Compound & Symmetry & System & Method & Remark & Result & experimental value \\
\hline
HfNbF$_{6}$ & Fm$\bar{3}$m & - & GGA-PBEsol & doubtful: a missing or small moment may come from starting with too little spin, or none & minimum optical phonon frequency ω$_{min}$ at the Γ point (imaginary modes negative) 78.74 1/cm & - \\
crystalline VZrC2 on amorphous HfO2 with 4.5 O/nm² between them & - & - & r2SCAN with HSE06 band edges & a learned potential made the glass; doubtful & Schottky barrier to the valence band 4.21 eV & - \\
B1 magnesium selenide & - & - & GGA-PBEsol & - & energy difference ΔE with respect to the zincblende phase -50.59 meV atom⁻¹ & - \\
Li2MgPuO4 & I-4m2 & - & r2SCAN+U & - & formation energy from the elements -2.78 eV per atom & - \\
BaFe$_{2}$(P$_{2}$O$_{7}$)$_{2}$ & C2/c & 300 K & r2SCAN+U & - & κ$_{L}$ along a 1.8 W/mK; lattice thermal conductivity along the b axis 1.2 W/mK; lattice thermal conductivity along [001] 1.8 W/mK & - \\
HgInAlTe$_{4}$ & I$\bar{4}$ & - & r2SCAN+rVV10 & - & V/N 33.4 Å^3/atom & - \\
Na$_{3}$Sc$_{3}$ZrS$_{8}$ & R$\bar{3}$m & - & r2SCAN shifted to the HSE06 gap & - & ordinary refractive index at 589 nm 2.70; n (E ∥ c, λ = 589 nm) 2.37 & - \\
Mg$_{3}$Ag$_{4}$In$_{2}$ & P$\bar{3}$m1 & - & r²SCAN & - & imaginary part of the dielectric constant due to interband transitions at 0.5 eV 38; imaginary part of the dielectric constant due to interband transitions at 0.75 eV 21; imaginary part of the dielectric constant due to interband transitions at 1 eV 23; imaginary part of the dielectric constant due to interband transitions at 1.25 eV 20; imaginary part of the dielectric constant due to interband transitions at 1.5 eV 29; imaginary part of the dielectric constant due to interband transitions at 2 eV 32 & - \\
La$_{4}$BiSeS$_{2}$ & P2/m & - & r2SCAN+rVV10 & - & imaginary part of the dielectric constant due to interband transitions at 3 eV 6.1; imaginary part of the dielectric constant due to interband transitions at 5 eV 6.8 & - \\
full-Heusler Fe$_{2}$MnSi & - & - & r2SCAN+D4 & - & m$_{spin}$(Fe) 0.87 Bohr magnetons; m$_{spin}$(Mn) 2.74 Bohr magnetons & ordered moment 2.3 μB (L2_1 full Heusler, for Mn, neutron diffraction) \\
Co$_{2}$Pt$_{2}$Ni & Imm2 & - & CHGNet 0.3.0 (machine-learned potential) & - & V/N 12.9 Å^3/atom & - \\
Nb$_{2}$S & P4/nmm & spin-orbit: if heavy & r²SCAN & - & r2SCAN logarithmically averaged phonon energy ħω_log, with the spin-orbit coupling correction if any 14.7 meV; intrinsic London penetration depth from r²SCAN, with any correction for spin-orbit coupling 75 nm; ξ$_{0}$ (clean limit, r2SCAN + any SOC correction) 33 nm; relative width of the superconducting gap distribution on the Fermi surface in r2SCAN, with any spin-orbit coupling correction 132 %; electron–phonon coupling constant times mean square phonon energy (r2SCAN, including any spin–orbit correction) 343 meV² & - \\
δ-potassium hexafluoroaluminate & - & (001)-plane biaxial strain: -1% & GLLB-SC & - & calculated E$_{g}$ 12.57 eV & - \\
LaAg2Au2 & C2/m & - & r²SCAN & - & stiffness matrix element C$_{11}$ 105 GPa; stiffness matrix element C$_{12}$ 79.0 GPa; stiffness matrix element C$_{13}$ 64.2 GPa; stiffness matrix element C$_{22}$ 128 GPa; stiffness matrix element C$_{23}$ 60.5 GPa; stiffness matrix element C$_{33}$ 118 GPa & - \\
V$_{3}$Ru$_{4}$Ga & Pmmm & - & r²SCAN & - & density of electronic states at ε$_{F}$ 0.82 per eV per atom & - \\
Ta$_{4}$N$_{5}$ & I4/m & - & PBEsol with spin–orbit coupling & - & λ$_{e}$-ph 0.70; partial λ of the lowest three phonon branches relative to λ$_{tot}$ 30 %; T$_{c}$ 5.3 K; anisotropic T$_{c}$ 5.6 K; superconducting transition temperature from the McMillan formula 6.1 K; critical temperature T$_{c}$ estimated with the Allen–Dynes equation 6.3 K & - \\